At the r2SCAN meta-GGA level, Ag7SiF12 (space group R-3) shows a net magnetization of 0.039 T and a P(EF) of -62 %.
At the r²SCAN+U and HSE06 level, FeO₆SbZn₂ (space group R3) shows a low-frequency dielectric constant of 18.5.
At the r²SCAN with HSE06 band edges level, Hᵢ in Na₃O₆Rb₂Re (space group C2/m) (remark: further charges may be stable) shows a zero-phonon line energy E_ZPL for capture of a hole by the defect with charge 0 of 2.14 eV, a structural relaxation energy after a defect of charge 0 captures a hole of 1.01 eV, an average phonon energy for hole capture in charge state 0 of 73 meV, a lower limit of the Huang-Rhys parameter for hole capture at q = 0 of 13.9, a classical barrier height Eb for nonradiative h⁺ capture at q = 0 of 0.31 eV and an emission peak energy for radiative hole capture in charge state 0 of 1.12 eV.
At the GGA-PBEsol level, Ba5Hf4O13 (space group I4/mmm) (+1% uniaxial strain along [001]) shows an average electron effective mass of 0.49 m_e.
At the HSE06 hybrid DFT level, antiperovskite Co₃NPd shows a lowest zone-center optical phonon frequency (negative if imaginary) of 153.3 cm^-1.
According to HSE06+D3, bowieite (Rh₂S₃) has a cell parameter a of 8.347 Å, a b of 5.910 Å and a unit-cell edge length c of 6.070 Å. As measured, it has a = 8.462, b = 5.985, c = 6.138 Å (diffraction, on the paper's own axes).
At the HSE06 hybrid DFT level, NiRu₂Sn₃ (space group Cmmm) (on the lattice of Fe2NiSn3) shows a magnetization M of 0.28 Bohr magnetons per atom.
According to r²SCAN+rVV10 with HSE06 band edges, I-42d MgGeP2(101) on I-42d AgGaSe2(101), fit 3 (remark: this method missed its lab check) has a CBO (MgGeP₂ − AgGaSe₂) of 0.58 eV.
At the r²SCAN+rVV10 level, La₂SSeTe₄ (space group Amm2) (at 300 K) shows a cubic-to-harmonic force ratio in percent at classical thermal displacements of 18, a percentage of the inverse lifetime of heat-carrying phonons due to four-phonon collisions of 11 and a coherence contribution to lattice thermal conductivity in percent of 4.
According to r2SCAN meta-GGA, Sc2CrTeO8 (space group Cmmm) (at 600 K) has a lattice thermal conductivity (κl) along [100] of 8.7 W/m-K, a phonon thermal conductivity along b of 6.2 W/m-K and a lattice part of the thermal conductivity along c of 10 W/m-K.
At the r²SCAN+rVV10 level, BaMgSnAs2 (space group Cmc21) shows a convex hull distance ΔE_hull of 59 meV per atom, a cohesive energy per atom of 3.57 eV atom⁻¹, a ρ of 4.78 g/cm^3 and a formation energy with SOC of -0.848 eV atom⁻¹.
At the r2SCAN meta-GGA level, As₂BiMn₄ (space group R-3m) shows a calculated E_gap of 0.00 eV.